Simulation summary

Task: estimate the r2SCAN+rVV10 result for TlSmSnBr6 [P312].
Answer: volume per atom 37 Å3/atom

Task: estimate the DFT-HSE06 result for Mg6NiGa2 [P-62m].
Answer: volume per atom 19 Å3/atom

Q: What does DFT-r2SCAN give for ScRuNiSn [F-43m]?
A: The volume per atom is 16 Å3/atom.

Q: What does r2SCAN+U give for LiWO2 [C2/c]?
A: The volume per atom is 10 Å3/atom.

Task: estimate the DFT-r2SCAN result for cubic TiS2 [Fd-3m].
Answer: volume per atom 20 Å3/atom
Experiment gives TiS2 (C2/m) a volume of 39.12 Å³/atom (diffraction).

Task: estimate the DFT-r2SCAN result for ordered K1.5Na0.5NO3 [P-3m1].
Answer: volume per atom 15 Å3/atom

Q: What does MEAM (force field) give for Ti2VNi3 [R-3m] (+2% uniaxial strain along [1-100])?
A: The volume per atom is 14 Å3/atom.

Task: estimate the r2SCAN+SOC result for WGaI6 [F-43m].
Answer: volume per atom 43 Å3/atom

Task: estimate the DFT-HSE06 result for Ti3Ru3C2N4 [P3m1].
Answer: volume per atom 10 Å3/atom

Q: What does DFT-r2SCAN give for Ta2V3 [Fmmm]?
A: The volume per atom is 15 Å3/atom.

Q: What does DFT-r2SCAN give for HfGaGe [Cmcm]?
A: The volume per atom is 18 Å3/atom.

Q: What does DFT-r2SCAN give for VCrPt6 [P4/mmm]?
A: The volume per atom is 15 Å3/atom.

Q: What does BEEF-vdW give for Mg3Cd2ZnSe6 [P-4m2]?
A: The volume per atom is 28 Å3/atom.

Q: What does DFT-r2SCAN give for RuAsP [Pmn2_1]?
A: The volume per atom is 16 Å3/atom.

Task: estimate the DFT-r2SCAN result for YbMgCd2 [Fm-3m].
Answer: volume per atom 23 Å3/atom

Task: estimate the PBEsol+D3(BJ) result for BaIn2O4 [P6_322].
Answer: volume per atom 19 Å3/atom
When BaIn2O4 (P21/c) is measured, the volume is 14.68 Å³/atom (diffraction).

Task: estimate the DFT-r2SCAN result for potassium tungstate (K2WO4) [I4/mmm].
Answer: volume per atom 15 Å3/atom
Measurements on K2WO4 (C2/m) find a volume of 18.36 Å³/atom (diffraction).

Task: estimate the DFT-HSE06 result for BiTeF [P6_3mc] ((0001) in-plane biaxial strain of +2%).
Answer: volume per atom 29 Å3/atom

Q: What does DFT (LDA) give for ordered Zn0.5Cd0.5AlCl4 [P1]?
A: The volume per atom is 22 Å3/atom.

Task: estimate the PBE0 result for SrGaSiH [P3m1] ((10-10) in-plane biaxial strain of +2.4%).
Answer: volume per atom 19 Å3/atom
When unstrained SrGaSiH (P3m1) is measured, the volume is 19.00 Å³/atom (diffraction).

Task: estimate the r2SCAN+rVV10 result for yttrium oxynitrate (YO(NO3)) [Aem2].
Answer: volume per atom 12 Å3/atom

Task: estimate the DFT-PBEsol result for InGaZnO4 [R3m] (+0.5% biaxial strain in the (10-10) plane).
Answer: volume per atom 12 Å3/atom

Task: estimate the SevenNet-l3i5 (machine-learned potential) result for CaMn2As2 [P-3m1] (remark: not the ground state).
Answer: volume per atom 19 Å3/atom

Task: estimate the DFT-r2SCAN result for MoAlP [Fdd2].
Answer: volume per atom 14 Å3/atom

Q: What does DFT-PBEsol give for GaAlBP3 [Imm2]?
A: The volume per atom is 17 Å3/atom.

Task: estimate the DFT-r2SCAN result for NiGe [P6/mmm].
Answer: volume per atom 14 Å3/atom
Experiment gives NiGe (Pnma) a volume of 13.40 Å³/atom (diffraction).

Task: estimate the DFT-r2SCAN result for Ca2Ga [P-62m].
Answer: volume per atom 30 Å3/atom

Q: What does DFT-r2SCAN give for MoIr3 [P6_3/mmc] ((11-20) in-plane biaxial strain of +1.2%)?
A: The volume per atom is 15 Å3/atom.
In the lab, unstrained MoIr3 (P63/mmc) shows a volume of 14.29 Å³/atom (diffraction).

Task: estimate the HISS result for MgCdSn2Sb4 [I-4].
Answer: volume per atom 34 Å3/atom

Q: What does DFT-r2SCAN give for Ba3LaAl8 [R3m]?
A: The volume per atom is 25 Å3/atom.

Task: estimate the SOGGA result for Hf6W3Pd2Au [Cmmm].
Answer: volume per atom 18 Å3/atom

Q: What does DFT (LDA) give for potassium peroxide (KO) [P6_3/mmc]?
A: The volume per atom is 16 Å3/atom.
In experiments on KO (Cmce), the volume is 19.10 Å³/atom (diffraction).